Simulation summary

We ran DFT (PBEsol) on CdHgS2 in P3m1, no. 156 and found that its entropy at 298.15 K is 160.32 J/(mol K). As measured, GeTe (R3m) at ambient pressure has a standard entropy of 21.5 cal/(mol K) (298 K). When α-GeTe in R3m (at 1.5 GPa) is calculated with PET-OMAD-S (machine-learned potential), the entropy at 298.15 K is 86.72 J/(mol K). When Li3N (P6/mmm) is measured, the standard entropy is 62.59 J/(mol K) (298 K). When β-Li3N is calculated with PET-OMAD-S (machine-learned potential), the entropy at 298.15 K is 56.72 J/(mol K). Experiment gives MgSiO3 (R-3) at ambient pressure a standard entropy of 53.7 J/(mol K) (298.15 K, thermal relaxation calorimetry). When akimotoite (MgSiO3) (under an applied pressure of 6 GPa) is calculated with DFT (PBEsol), the entropy at 298.15 K is 51.90 J/(mol K). Measurements on TaB2 (P6/mmm) find a standard entropy of 44.4 J/(mol K) (298 K). We ran PET-OMAD-S (machine-learned potential) on AlB2-type TaB2 and found that its entropy at 298.15 K is 48.66 J/(mol K). When AlN (P63mc) at ambient pressure is measured, the standard entropy is 20.2 J/(mol K) (single crystal, 298 K). When AlN (under an applied pressure of 20 GPa) is calculated with DFT-LDA, the entropy at 298.15 K is 18.858 J/(mol K). We ran DFT (PBEsol) on KCdP in P4/nmm and found that its entropy at 298.15 K is 114.24 J/(mol K). We ran DFT (PBEsol) on AgAl in P6_3/mmc, no. 194 and found that its entropy at 298.15 K is 71.26 J/(mol K). In the lab, AlSb (zincblende, F-43m) shows a standard entropy of 63 J/(mol K) (298 K). We ran PET-OMAD-S (machine-learned potential) on wurtzite AlSb and found that its entropy at 298.15 K is 67.34 J/(mol K). We ran DFT (PBEsol) on WC-type WN and found that its entropy at 298.15 K is 47.02 J/(mol K). When MgCdS2 in P3m1 is calculated with DFT (PBEsol), the entropy at 298.15 K is 125.28 J/(mol K). We ran DFT (PBEsol) on LuAg2 in I4/mmm, no. 139 and found that its entropy at 298.15 K is 132.39 J/(mol K).